Calculated properties

Compound; Symmetry; Case; Theory; Remark; Result; expt.
HfTiZn2; P4/mmm; -; r²SCAN; -; "N(EF) with SOC 0.43 per eV per atom; E_coh (SOC) 3.62 eV/atom"; -
Pmmn Cu3Al(001) deposited on R-3 ZnGeO3(0001); -; -; r2SCAN+rVV10; -; "minimum distance across the interface d_min 1.98 Å; interface dipole 0.86 eV"; -
Fe1 Si2 Ti8; Immm; -; r²SCAN; -; largest sphere-integrated spin magnetic moment 0.64 μ_B; -
Lu1 Ni1; Pnma; -; HSE; -; heat of formation -0.44 eV/atom; formation enthalpy -95 kJ/mol (by high-temperature direct synthesis calorimetry)
Ge1 Hf1 Nb1; I4/mmm; -; r²SCAN; -; "electric field gradient Vzz at Hf -16.5 ×10²¹ V/m²; ηQ(Hf) 0.00; magnitude of the Hf quadrupole coupling constant 1346 MHz; highest Hf NQR frequency 288 MHz; electric field gradient Vzz at Nb 2.89 ×10²¹ V/m²; ηQ(Nb) 0.71"; -
Sc3Rh4Sb; R-3m; -; r²SCAN; -; "dNN(Sc–Rh) 2.71 Å; dNN(Rh–Sb) 2.81 Å"; -
Co1 Ge2; Cmce; biaxial ε∥ = +0.75%, (001) plane; r²SCAN; -; computed VBM–CBM gap 0.00 eV; unstrained Co1 Ge2 (phase not stated): band gap 0 eV (metallic, no gap)
As4 Hf1 Ni3 Pd1 Ti1 Zr1; Pm; -; r²SCAN; -; heat of formation -0.81 eV/atom; -
C8H20NiO4P2S4; P21/c; -; r2SCAN+rVV10; -; "distance to the convex hull 96 meV/atom; E_coh per atom 4.13 eV/atom; mass density 1.71 g/cm³"; -
Li1 O12 Pu3 Rb4; Fmm2; -; r2SCAN shifted to the HSE06 gap; -; "index of refraction for a-polarized light (589 nm) 2.36; refractive index along the b axis at 589 nm 2.25; nc(589 nm) 2.21"; -
BaPrTcN4; P21/m; -; r2SCAN shifted to the HSE06 gap; -; "refractive index along the b axis at 589 nm 2.58; principal refractive index at 589 nm (axis nearly normal to the ab plane) 2.60; 589 nm refractive index along an indicatrix axis inclined at 3° to a 2.72"; -
Mg4P6N12Se; I-43m; electrons; r2SCAN + SOC; -; "thermopower S with 1e+18 carriers/cm³ at 300 K -395 μV/K; thermopower S with 1e+19 carriers/cm³ at 300 K -205 μV/K; thermopower S with 1e+20 carriers/cm³ at 300 K -65 μV/K"; -
Cl3 Mo1; R-3c; -; DFT-LDA; "not the ground state; doubtful: a missing or small moment may come from starting with too little spin, or none"; computed VBM–CBM gap 0.00 eV; -
YSc2Ga6; P6/mmm; -; r²SCAN; -; "nearest-neighbour Ga–Ga distance 2.41 Å; dNN(Sc–Ga) 3.02 Å; dNN(Y–Ga) 3.05 Å"; -
Sn3 Sr1; P4mm; -; r²SCAN; -; "nearest-neighbour Sn–Sn distance 3.10 Å; dNN(Sr–Sn) 3.45 Å"; -
Cu6 O8 Ta1; F222; -; r2SCAN+U; -; magnetic moment 0.07 μ_B/atom; -